Q: What does r2SCAN give for BiNO₅Sr [#8]?
A: The elastic constant (C11) is 116 GPa, the elastic constant (C12) is 26.4 GPa, the elastic constant (C13) is 23.0 GPa, the elastic constant (C22) is 62.2 GPa, the elastic constant (C23) is 33.5 GPa and the elastic constant (C33) is 99.6 GPa.

Task: estimate the r2SCAN result for CoSc₈Sn₂ [#71].
Answer: electrons per atom (filled shells, Sn 5p) 3.5 and band centre from the Fermi level (filled shells, Sn 5p) -2.80 eV

Q: What does r2SCAN give for MoW₂ [#63]?
A: The density is 16.21 g/cm³, the energy above competing phases is 8 meV/atom, the cohesive energy is 7.19 eV/atom and the states at Fermi level is 0.41 per eV per atom.

Task: estimate the HSE06 result for a vacancy on the In sublattice in GaInO₆Zn₃ [#160] (remark: further charges may be stable).
Answer: transition level above valence band (-2/-3) 1.87 eV and transition level below conduction band (-2/-3) 0.93 eV

Q: What does DSH give for Al₃As₄In₃Sb₂ [#156]?
A: The calculated smallest direct gap is 0.987 eV.

Task: estimate the r²SCAN + spin-orbit coupling result for Li3PaSn2S6 [C2/m].
Answer: r2SCAN gap with the coupling 0.90 eV

Task: estimate the r2SCAN result for Ge₃La₂Pd₄Pt [#115].
Answer: field gradient Vzz (La) 1.91 ×10²¹ V/m², field gradient's asymmetry (La) 0.61, quadrupole coupling size (La) 9.52 MHz and highest NQR line (La) 1.96 MHz

Q: What does r2SCAN give for BeK₂O₂ [#14]?
A: The highest polar longitudinal frequency is 1124 cm-1.

Q: What does r2SCAN give for Au₄Ge₂La [#65]?
A: The electrons per atom (filled shells, La 5d) is 2.1, the band centre from the Fermi level (filled shells, La 5d) is -2.93 eV, the electrons per atom (filled shells, La 4f) is 0.2, the band centre from the Fermi level (filled shells, La 4f) is -2.22 eV, the electrons per atom (filled shells, Au 5d) is 9.7 and the band centre from the Fermi level (filled shells, Au 5d) is -4.83 eV.

Task: estimate the r²SCAN+rVV10 result for tantalum diselenide [#166].
Answer: unscreened plasma energy of free electrons 4.35 eV, least unscreened plasma energy over polarisations 1.78 eV, lowest plasmon 20.61 eV, plasmonic quality −ε1/ε2 at 633 nm 0.20 and sunlight absorbed by an opaque piece 54 %
Measurements on TaSe2 (P63/mmc) find a plasma energy of 0.746 eV (along c, from the spectral weight below 2,000 cm⁻¹, by infrared reflectivity, on a single crystal).

Q: What does MACE-MPA-0 (machine-learned potential) give for Ti2TaGe [Fm-3m]?
A: The lowest optical phonon at the zone centre (negative if imaginary) is 146.1 cm⁻¹.

Q: What does r²SCAN+rVV10 with HSE06 band edges give for Be on B's site in BaB2Se4 [Cccm] (remark: further charges may be stable)?
A: The unpaired electrons (charge 0) is 1 and the unpaired electrons (charge -1) is 0.00.

Q: What does r²SCAN+U give for BaCoCuO₅Y [#129]?
A: The energy above hull is 5 meV/atom and the density is 6.27 g/cm³.

Q: What does r²SCAN+U give for normal spinel manganese gallate?
A: The formation energy is -2.2 eV per atom.

Task: estimate the r²SCAN+rVV10 result for Cu₄Ge₄LuY₃ [#186].
Answer: density 7.42 g/cm³, energy above competing phases 6 meV/atom, cohesive energy 4.96 eV/atom and states at Fermi level 0.15 per eV per atom

Q: What does LDA give for WSiO4 [I41md] (remark: doubtful: it includes the strain energy of another functional's geometry)?
A: The formation energy is -2.5 eV per atom.